{"formula": "magnesium boronitride (Mg₃BN₃)", "sg": "P6₃/m, #176", "case": "neutral Mg monovacancy, 28 atoms per supercell, pure elements as reference", "xc": "rMS-RPBEl", "formation energy [eV]": 4.60}
{"formula": "chalcopyrite BeSiN2", "sg": "I-42d", "case": "V on Be's site, in the growth that favours it most", "xc": "r2SCAN with HSE06 band edges", "formation energy with the Fermi level at midgap [eV]": 1.84}
{"formula": "Tutton salt Rb₂Ni(SeO₄)₂·6H₂O", "xc": "r2SCAN+U", "elastic constant C11 [GPa]": 37.4, "elastic constant C12 [GPa]": 19.4, "elastic constant C13 [GPa]": 23.3, "elastic constant C22 [GPa]": 45.1, "elastic constant C23 [GPa]": 15.8, "elastic constant C33 [GPa]": 44.7}
{"formula": "Ru3Al2Si", "sg": "P2/m", "xc": "WC", "DOS near E_F (about ±0.4 eV) [states/eV per atom]": 0.559}
{"formula": "AsNiTi", "sg": "Pnma, #62", "xc": "DFT-r2SCAN", "plasma energy ħω_p along a [eV]": 2.5, "ħω_p,b [eV]": 1.8, "c-axis plasma frequency [eV]": 2.1}
{"formula": "V9O17", "sg": "P-1", "xc": "r2SCAN+U", "remark": "the magnetic order is undecided", "maximum magnetic moment on an individual atom [Bohr magnetons]": 1.36, "magnetisation μ_0M [T]": 0.49, "energy of the lowest non-ferromagnetic order relative to the ferromagnetic state [meV per magnetic atom]": 3}
{"formula": "AlAu₄", "sg": "I4/m, #87", "experiment": "AlAu4 (P213): volume = 16.59 Å³/atom (diffraction)", "xc": "DFT-HSE06", "V/N [Å^3/atom]": 16.9}
{"formula": "I₄ScTl", "sg": "C2/m, #12", "xc": "r2SCAN+rVV10", "E_hull [meV per atom]": 46, "cohesive energy of the solid [eV/atom]": 3.22, "volumetric mass density [g/cm^3]": 5.27, "formation enthalpy with spin-orbit coupling [eV/atom]": -1.115}